Simulation summary

With r2SCAN, we obtain for Co₃Cd on a-HfO₂ (remark: a learned potential made the glass; this method failed a lab check: effective work function on HfO₂) an effective gate work function φ_m,eff of 3.835 eV. With r2SCAN with HSE06 band edges, we obtain for interstitial H in Mg2Al4Si5O18 (space group Cccm) a charge-state transition level (+/-) referenced to the VBM of 4.66 eV and a charge-state transition level (+/-) under the CBM of 2.06 eV. With HSE06, we obtain for CaCu (space group Cmcm, No. 63) a lowest zone-center optical phonon frequency (negative if imaginary) of 111.2 cm-1. With r2SCAN-L, we obtain for a S-on-N substitution (S_N) in Ti₄MoC₄N (space group R3̄m, No. 166) (1 out of 4) (remark: doubtful: it includes the strain energy of another functional's geometry) a substitution energy of 2.40 eV. Calculations on Na₃Y₃TcO₈ (space group R3̄m, No. 166) with r2SCAN yield an average QTAIM atomic volume of Na of 8.4 Å3, an average QTAIM atomic volume of Y of 12.7 Å3, an average QTAIM atomic volume of Tc of 11.3 Å3 and an average QTAIM atomic volume of O of 16.8 Å3. Calculations on the interface of AlSb with AlSb₀.₈₁₂₅As₀.₁₈₇₅ grown on Al₀.₅₆₂₅Ga₀.₄₃₇₅Sb(001) with HSE06 + SOC yield a CBM of AlSb0.8125As0.1875 relative to AlSb of -0.165 eV, a VBM of AlSb relative to AlSb0.8125As0.1875 of 0.058 eV, a theoretical E_g(AlSb) of 1.505 eV and a theoretical E_g(AlSb0.8125As0.1875) of 1.397 eV. Calculations on CaCl₂(110) covered by Sc₂Te₃(001) with r2SCAN+rVV10 yield a work of separation of 0.45 J m-2, a minimum distance across the interface d_min of 2.58 angstrom and an interfacial dipole energy of -0.17 eV. Calculations on Mn3Co3Ga2 (space group Pmmm) with r2SCAN yield a B_0 of 103 GPa. With r2SCAN with HSE06 band edges, we obtain for O on the S site (O_S) in CaSb₁₀O₁₀S₆ (space group C2/c, No. 15) (Wyckoff site 8f, x = 0.17, y = 0.07, z = 0.31, optimal growth conditions for forming this defect) (remark: further charges may be stable; The perfect crystal gains by a distortion that a defect or a carrier set off in another calculation, so it is probably unstable at 0 K, and these numbers are for the undistorted form) an E_f(q = +1, E_F = E_VBM) of -0.17 eV and an E_f(q = 0, E_F = E_VBM) of 0.12 eV. With r2SCAN, we obtain for BiCuF₆ (space group R3̄, No. 148) an electron effective mass of 8.80 mₑ. Calculations on In2ScGaN4 (space group R3m) (on the lattice of Y2ScGaN4) with HSE06 yield a theoretical smallest direct gap of 1.872 eV. With r2SCAN, we obtain for Co₅Ir (space group Cmmm, No. 65) a reflectance at a wavelength of 450 nm of 58 %, a reflectance at a wavelength of 550 nm of 65 %, a reflectance at a wavelength of 633 nm of 64 % and a reflectance at a wavelength of 650 nm of 64 %. With r2SCAN, we obtain for LaNi2GeN (space group Cmcm) an energy width ΔE of the hyperbolic window of 0.00 eV and an average interband contribution to Im(ε) in the 800–2500 nm range of 32. Calculations on K₃Zn₂PdF₉ (space group P3̄m1, No. 164) with r2SCAN yield a convex hull distance ΔE_hull of 12 meV/atom, an E_coh of 3.75 eV atom⁻¹ and a density of 4.15 g/cm3. Calculations on Sc3Ni2Al (space group Fd-3m) with r2SCAN yield a volume per atom of 16.8 Å³ per atom. With PBEsol, we obtain for RbCu₂VS₄ (space group Ama2, No. 40) a volume per atom of 22.0 Å³ per atom. In experiments on RbCu2VS4 (Ama2), the volume is 22.71 Å³/atom (293 K, diffraction). With r2SCAN, we obtain for Mg2InSbO6 (space group R3) a powder SHG coefficient of 2.10 pm/V, a maximum SHG coefficient d for parallel pump and harmonic polarizations of 3.60 pm/V and a nonlinear optical Miller delta δ_M of 0.106 pm/V. Calculations on Li6Np2O7 (space group P-1) with r2SCAN+U yield a convex hull distance ΔE_hull of 34 meV/atom and a density of 5.63 g/cm3. Calculations on Rb₂Cd₂SbP (space group P6̄m2, No. 187) with HSE06 yield a theoretical electronic band gap of 0.09 eV. With HSE06, we obtain for SrLa₂Te₃ (space group P3̄m1, No. 164) a theoretical electronic band gap of 0.00 eV. Calculations on FeNbTe3 (space group P21/m) with r2SCAN+rVV10 shifted to the HSE06 gap yield a theoretical onset–gap separation (E_onset − E_gap) of 0.14 eV, a direct optical absorption onset E_onset at 10 μm⁻¹ of 0.53 eV, an absorption coefficient at 589 nm from direct transitions of 38 per μm and an ideal PCE at 0.5 μm absorber thickness (direct transitions only) of 6.0 %. With r2SCAN+rVV10, we obtain for InGaZnO₄(112̄0) covered by AlF₃(011̄2) a work of separation of 0.849 J m-2, a minimum distance across the interface d_min of 1.79 angstrom and an interfacial dipole energy of 2.30 eV. With HSE06, we obtain for a native S interstitial (Sᵢ) in Tl₃Cu₃Ta₂S₈ (space group C2, No. 5) a charge-state transition level (0/2-) referenced to the VBM of 2.30 eV and a charge-state transition level (0/2-) under the CBM of 0.32 eV. With r2SCAN, we obtain for ordered W₀.₇₅Mo₀.₂₅Mn₂ (space group P3m1, No. 156) a cell parameter a of 4.677 angstrom, a lattice constant c of 7.693 angstrom, a density of 12.38 g/cm3 and a nearest-neighbor distance averaged over all atoms of 2.439 angstrom.